compound	symmetry	case	measured	method	remark	result
CsSrYCl6	No. 149	-	-	r2SCAN+rVV10	-	calculated band gap 6.0 eV
sinoite (Si2ON2)	-	arsenic-for-nitrogen substitution, in the growth that favours it most	-	r2SCAN with HSE06 band edges	further charges may be stable	formation energy with the Fermi level at midgap 3.04 eV
Sc6S2Se2Te5	C2/m	-	-	r2SCAN meta-GGA	-	calculated direct band gap 0.950 eV
Fe5Co6Ge	No. 71	-	-	r2SCAN meta-GGA	-	magnetization 2.14 T; spin polarization P at the Fermi energy 4 %
Y3In5	Cmcm	-	-	r2SCAN meta-GGA	-	ρ_calc 6.77 g cm⁻³; formation energy with respect to competing phases -28 meV per atom; atomisation energy per atom 3.66 eV/atom; total density of states (TDOS) at E_F 0.48 per eV per atom
In4As3PS4	No. 8	-	-	DFT (PBEsol)	-	ρ_calc 5.545 g cm⁻³; nearest-neighbor distance averaged over all atoms 2.522 Å; lattice parameter a 7.913 Å; unit cell dimension b 7.611 Å; c-axis lattice parameter 9.060 Å; ∠(a, c) of the conventional cell 112.2 degrees
Sr3Ir4Zn2	C2/m	-	-	r2SCAN meta-GGA	-	Sr-4d N(E_F) per eV per Sr atom 0.24; Ir-5d N(E_F) per eV per Ir atom 1.03; Zn-3d N(E_F) per eV per Zn atom 0.017
In10AlGaP12	No. 8	-	-	r2SCAN meta-GGA	-	average volume per atom 25 Å³/atom
ZrTa3C4	Pm-3m	-	-	r2SCAN meta-GGA	-	real part of the dielectric function at 633 nm -5.5; dielectric loss factor ε″ at 633 nm wavelength 6.7
Sr2YCu2AlO7	No. 46	-	-	r2SCAN meta-GGA	-	elastic shear modulus 65.2 GPa; E 167 GPa; Poisson's ratio 0.28; ρ_calc 5.32 g cm⁻³; modulus of hydrostatic compression 124 GPa; universal anisotropy 0.30
SrSi2-type BaSi2	-	+2.4% biaxial strain in the (001) plane	BaSi2 (orthorhombic, Pnma): highest zone-centre phonon = 486 cm⁻¹ (film, Raman microscopy)	PBEsol+D3(BJ)-ATM+SOC	without LO-TO splitting	highest-frequency Γ mode without LO–TO splitting 384 1/cm
AuSn2P	R3m	119Sn Mössbauer spectrum	-	r2SCAN meta-GGA	-	site-averaged isomer shift δ_IS (CaSnO3 or SnO2 reference) 2.55 mm/s